Simulation summary

Within DFT (r2SCAN), orthorhombic strontium nickel silicide (Sr3Ni3Si7) (space group Amm2) is found to have an elastic shear modulus of 59.4 GPa, a Young's modulus of 147 GPa, a Poisson ratio of 0.24, a ρ_calc of 4.57 g/cm³, a bulk modulus of 91.9 GPa and a universal anisotropy factor A_U of 0.15.
Within r²SCAN+rVV10, orthorhombic W5TiNaSi12N24 (space group Pmm2) is found to have an elastic shear modulus of 57 GPa and a Young's modulus of 146 GPa.
2H-tungsten(IV) telluride (space group P63/mmc) was studied in r²SCAN+rVV10, where its elastic shear modulus equals 20 GPa and its Young's modulus equals 50 GPa. In the lab, WTe2 (Pmn21) shows a Young's modulus of 149.1 GPa (monolayer).
Within DFT (r2SCAN), rhombohedral dipotassium magnesium dicarbonate (space group R-3m) is found to have an elastic shear modulus of 27.4 GPa, a Young's modulus of 71.9 GPa, a Poisson ratio of 0.31, a ρ_calc of 2.80 g/cm³, a bulk modulus of 55.2 GPa and a universal anisotropy factor A_U of 5.2. When K2Mg(CO3)2 (R-3m) is measured, the density is 2.671 g/cm³ (single crystal) and the bulk modulus is 57 GPa (single crystal, synchrotron single-crystal XRD in a diamond-anvil cell).
CdH2P2O7 (space group C2/c) was studied in DFT (r2SCAN), where its elastic shear modulus equals 27.8 GPa, its Young's modulus equals 71.7 GPa, its Poisson ratio equals 0.29, its ρ_calc equals 3.50 g/cm³, its bulk modulus equals 52.9 GPa and its universal anisotropy factor A_U equals 1.5.
Within DFT (r2SCAN), tetragonal ZnPd7P2Te2 (space group I4/mmm) is found to have an elastic shear modulus of 41.0 GPa, a Young's modulus of 111 GPa, a Poisson ratio of 0.35, a ρ_calc of 8.64 g/cm³, a bulk modulus of 121 GPa and a universal anisotropy factor A_U of 0.77.
tetragonal strontium cobalt nickel silicide (SrCoNiSi2) (space group I-4m2) was studied in DFT (r2SCAN), where its elastic shear modulus equals 59.5 GPa, its Young's modulus equals 140 GPa, its Poisson ratio equals 0.18, its ρ_calc equals 5.19 g/cm³, its bulk modulus equals 65.7 GPa and its universal anisotropy factor A_U equals 1.4.
tetragonal La2YCu2 intermetallic (space group P4/mbm) was studied in DFT (r2SCAN), where its elastic shear modulus equals 10.4 GPa, its Young's modulus equals 29.1 GPa, its Poisson ratio equals 0.40, its ρ_calc equals 6.29 g/cm³, its bulk modulus equals 50.4 GPa and its universal anisotropy factor A_U equals 5.1.
Within DFT (r2SCAN), hexagonal calcium nickel silicide (CaNi2Si) (space group P63/mmc) is found to have an elastic shear modulus of 43.3 GPa, a Young's modulus of 112 GPa, a Poisson ratio of 0.29, a ρ_calc of 4.61 g/cm³, a bulk modulus of 83.5 GPa and a universal anisotropy factor A_U of 1.9.
tetragonal trichromium tetroxide (space group I41/amd) was studied in r²SCAN+U, where its elastic shear modulus equals 72 GPa and its Young's modulus equals 190 GPa.
Within DFT (r2SCAN), rhombohedral ordered Hf0.75Zr0.25Nb2 (space group R3m) is found to have an elastic shear modulus of 26.0 GPa, a Young's modulus of 73.6 GPa, a Poisson ratio of 0.42, a ρ_calc of 9.53 g/cm³, a bulk modulus of 147 GPa and a universal anisotropy factor A_U of 0.01.
Within DFT (r2SCAN), orthorhombic TiMoPd6 intermetallic (space group Pmm2) is found to have an elastic shear modulus of 69.3 GPa, a Young's modulus of 187 GPa, a Poisson ratio of 0.35, a ρ_calc of 11 g/cm³, a bulk modulus of 210 GPa and a universal anisotropy factor A_U of 0.82.
Within DFT (r2SCAN), tetragonal MgNiIrSn intermetallic (space group I-4m2) is found to have an elastic shear modulus of 63.5 GPa, a Young's modulus of 168 GPa, a Poisson ratio of 0.32, a ρ_calc of 10.8 g/cm³, a bulk modulus of 159 GPa and a universal anisotropy factor A_U of 1.4.
tetragonal Nb5Mo4Al intermetallic (space group P4/mmm) was studied in DFT (r2SCAN), where its elastic shear modulus equals 76.1 GPa, its Young's modulus equals 203 GPa, its Poisson ratio equals 0.33, its ρ_calc equals 8.68 g/cm³, its bulk modulus equals 204 GPa and its universal anisotropy factor A_U equals 0.32.
monoclinic BaRhSn intermetallic (space group C2/m) was studied in DFT (r2SCAN), where its elastic shear modulus equals 20.6 GPa, its Young's modulus equals 51.4 GPa, its Poisson ratio equals 0.25, its ρ_calc equals 6.96 g/cm³, its bulk modulus equals 32.4 GPa and its universal anisotropy factor A_U equals 1.6.
monoclinic ordered Sr2BeGe0.5Si1.5O7 (space group Cm) was studied in DFT (r2SCAN), where its elastic shear modulus equals 60 GPa and its Young's modulus equals 152 GPa.
trigonal Mg3AgZn8 intermetallic (space group P3m1) was studied in DFT (r2SCAN), where its elastic shear modulus equals 44.5 GPa, its Young's modulus equals 113 GPa, its Poisson ratio equals 0.27, its ρ_calc equals 6.20 g/cm³, its bulk modulus equals 80.8 GPa and its universal anisotropy factor A_U equals 0.43.
Within DFT (r2SCAN), Ca3Al2Ge4 (space group C2/m) is found to have an elastic shear modulus of 38.1 GPa, a Young's modulus of 93.5 GPa, a Poisson ratio of 0.23, a ρ_calc of 3.87 g/cm³, a bulk modulus of 55.8 GPa and a universal anisotropy factor A_U of 0.64.
Within r²SCAN+rVV10, monoclinic calcium phosphide (Ca3P) (space group P21/m) is found to have an elastic shear modulus of 16.6 GPa, a Young's modulus of 41.3 GPa, a Poisson ratio of 0.24, a ρ_calc of 1.92 g/cm³, a bulk modulus of 26.1 GPa and a universal anisotropy factor A_U of 1.0.
Within DFT (r2SCAN), half-Heusler SnNiTh is found to have an elastic shear modulus of 53 GPa and a Young's modulus of 136 GPa.
monoclinic TiPd3Zn intermetallic (space group C2/c) was studied in DFT (r2SCAN), where its elastic shear modulus equals 52.2 GPa, its Young's modulus equals 142 GPa, its Poisson ratio equals 0.36, its ρ_calc equals 9.80 g/cm³, its bulk modulus equals 172 GPa and its universal anisotropy factor A_U equals 2.1.
monoclinic scandium vanadium cobalt boride (ScVCoB6) (space group P2/m) was studied in DFT (r2SCAN), where its elastic shear modulus equals 193 GPa and its Young's modulus equals 449 GPa.
CrNi15Si24 (space group P3m1) was studied in DFT (r2SCAN), where its elastic shear modulus equals 67 GPa and its Young's modulus equals 178 GPa.
monoclinic La3Mg7Ir4 intermetallic (space group C2/m) was studied in DFT (r2SCAN), where its elastic shear modulus equals 29.9 GPa, its Young's modulus equals 79.3 GPa, its Poisson ratio equals 0.33, its ρ_calc equals 7.46 g/cm³, its bulk modulus equals 74.8 GPa and its universal anisotropy factor A_U equals 0.57.